Compound; Symmetry; System; expt.; Method; Remark; Result
Al2Au2Sn; P63/mmc, #194; (10-11) surface, terminated by AlSn over Au and, on the other side, terminated by Au over Al; -; r²SCAN; -; "average surface formation energy 0.97 J/m2; azimuthally averaged mean surface stress (tensile > 0) 0.0 N/m"
CoIn2MnO6; R3, #146; -; -; r2SCAN+U; -; heat of formation -1.76 eV per atom
Ag4CaZn; F-43m, #216; -; -; r²SCAN; -; "volumetric mass density 7.492 g/cm³; average nearest-neighbor distance 2.914 Å; a 7.808 Å; mean distance d_avg of the 16 nearest atoms from the Zn site 3.272 Å"
BiGaNi2Ti2; I-42d, #122; -; -; r²SCAN; -; "electron Fröhlich coupling constant 0.199; electron polaron binding energy Ep 6.9 meV; m*_pol (electron) 0.88 m₀; hole Fröhlich coupling constant 0.265; binding energy of the hole polaron 9.2 meV"
ordered Cs0.5K0.5NaTe; P-3m1, #164; (10-10) surface, 13.9 Å film; -; mBEEF; -; theoretical band gap Eg 1.65 eV
FeTaTi3; C2/m, #12; -; -; r²SCAN; -; "d ln μ/d ln V of the magnetic moment μ 5.75; hydrostatic bulk modulus 135 GPa"
Pd7Si2Sn; I4/mmm, #139; -; -; r²SCAN; -; heat of formation -0.62 eV per atom
amorphous Ge-Se-Sb (36 at.% Se and 23 at.% Sb, balance Ge); -; -; -; r2SCAN with HSE06's shift; a learned potential made the glass; refractive index at 1550 nm 4.453
La2P4Zn3; Pmc21, #26; -; -; r2SCAN+rVV10; -; heat of formation -0.98 eV per atom
Ba2SrCaSe4; P2/m; electrons; -; HSE06+SOC; -; "largest ratio of power factor to scattering time at room temperature 9.6 ×10¹⁰ W/(m K² s); largest ratio of power factor to scattering time at 600 K 28 ×10¹⁰ W/(m K² s); largest ratio of power factor to scattering time at 900 K 51 ×10¹⁰ W/(m K² s)"
FeNiPd4; Cmmm; -; -; r2SCAN+SOC; -; total spin magnetisation (μ₀M_spin) 0.79 T
AgScSe2; P-3m1, #164; -; -; HSE06; -; theoretical band gap Eg 1.53 eV
C18H14N2O3; P-1, #2; -; -; r2SCAN+rVV10; -; "number of 2p electrons per carbon atom in filled states 2.7; centre of gravity of the occupied C 2p states with respect to the top of the valence band -5.02 eV; number of 1s electrons per hydrogen atom in filled states 0.7; centre of gravity of the occupied H 1s states with respect to the top of the valence band -5.89 eV; number of 2p electrons per oxygen atom in filled states 4.4; centre of gravity of the occupied O 2p states with respect to the top of the valence band -3.91 eV"
Ba3O8P2; P21/c, #14; -; -; HSE06; -; "theoretical minimum vertical gap between the valence and conduction bands 5.87 eV; theoretical Eg^SOC 5.81 eV"
Ga4As3P; P-43m; electrons; -; r2SCAN+SOC; -; "largest ratio of power factor to scattering time at room temperature 17 ×10¹⁰ W/(m K² s); largest ratio of power factor to scattering time at 600 K 59 ×10¹⁰ W/(m K² s); largest ratio of power factor to scattering time at 900 K 120 ×10¹⁰ W/(m K² s)"
ClIn2O4Sm; P4/mmm, #123; -; -; r²SCAN; -; magnetization M 0.61 Bohr magnetons per atom
hcp Al; P63/mmc; -; Al (Fm-3m): volume = 16.41 Å³/atom (diffraction); HSE06; -; V/N 16.4 Å^3/atom
FMnSe; P3m1, #156; -; -; r2SCAN+rVV10; -; "vacuum level shift ΔE_vac across the layer 0.47 eV; monolayer total magnetic moment 4 μB per formula unit; vertical distance between the top and bottom atoms of a layer 2.55 Å; layer strain upon isolation from the bulk -0.6 %; bulk interlayer spacing 5.31 Å; distance of closest approach between atoms of different layers 3.41 Å"
Ba2MnS3; Cmcm, #63; -; -; r2SCAN+rVV10; -; "EFG tensor eigenvalue Vzz for Mn -2.94 ×10²¹ V/m²; Mn quadrupolar asymmetry parameter ηQ 0.27; absolute value of the nuclear quadrupole coupling constant of manganese 23.5 MHz; highest zero-field quadrupole resonance frequency of the Mn nuclei 6.94 MHz"
Ba2FeInO6; Fm-3m; -; -; r2SCAN+U; -; site-projected magnetic moment of Fe 3.06 μ_B
Ag4LaSn; F-43m, #216; -; -; r²SCAN; -; "Drude plasma energy ħΩ_p 4.17 eV; root mean square (RMS) electron velocity on the Fermi surface 5.57 ×10⁵ m/s; bulk resistivity × electron mean free path 16.4 ×10⁻¹⁶ Ω m²"
CuGaZrTe3; P21/m; -; -; r2SCAN+rVV10; -; V/N 26.5 Å^3/atom
AgCrSe2; P63/mmc, #194; -; -; r²SCAN; -; "⟨V_Bader⟩(Ag) 27.4 Å3; ⟨V_Bader⟩(Cr) 10.6 Å3; ⟨V_Bader⟩(Se) 26.6 Å3"
CaFeLaMoO6; Pc, #7; -; -; r2SCAN+U, with HSE06's ε∞; -; "maximum thickness-extensional electromechanical coupling k_t² 0.1 %; maximum piezoelectric voltage constant g33 11.3 mV m/N; largest ratio of the squared effective piezoelectric coefficient e31,f to the absolute permittivity 1.0 GPa; maximum thickness-shear mode (TSM) coupling k² 0.4 %"
AgAsIn2Te2; I-4m2, #119; -; -; r²SCAN; without LO-TO splitting; ω_max(Γ) 204 cm-1
amorphous hafnium aluminum lanthanum oxide (Al/(Hf+Al+La) = 0.35, La/(Hf+Al+La) = 0.09); -; -; -; r2SCAN with HSE06's shift; a learned potential made the glass; "theoretical Tauc gap energy ET 5.624 eV; refractive index at 633 nm 1.966"
GaLi4S8SbZn2; C2, #5; -; -; r2SCAN+rVV10; -; "volumetric mass density 3.08 g/cm³; decomposition energy ΔEd (compound minus competing phases) 34 meV atom⁻¹; atomisation energy per atom 3.51 eV per atom"
Ni5PZr; P4/mmm, #123; -; -; r²SCAN; -; "interband contribution to ε2 at 3 eV 16; interband contribution to ε2 at 5 eV 8.2"
Ta3N5; Cmcm; Y on Ta's site, site 4c at 0 0.2 0.25, in equilibrium with the phases into which the crystal would decompose; -; r2SCAN with HSE06 band edges; further charges may be stable; "energy of formation for net charge +4 with the electron chemical potential at the VBM 1.15 eV; energy of formation for net charge +3 with the electron chemical potential at the VBM 1.34 eV; energy of formation for net charge -2 with the electron chemical potential at the VBM 5.11 eV"
PbS(100) [Fm-3m] on CdS(100) [F-43m]; -; -; -; r2SCAN+rVV10 with HSE06 band edges; -; ΔEv (PbS relative to CdS) 1.49 eV
AuCsF6; R-3m, #166; -; -; PET-MAD-S 1.6 (machine-learned potential); -; lowest zone-center optical phonon frequency (negative if imaginary) -56.71 cm-1
Y3Mg3CuZn2; P-62m; -; -; r²SCAN; -; "T_vis of a 10 nm film 32 %; width of the hyperbolic frequency range 0.00 eV; average interband dielectric loss factor ε″ over the 800–2500 nm band 34"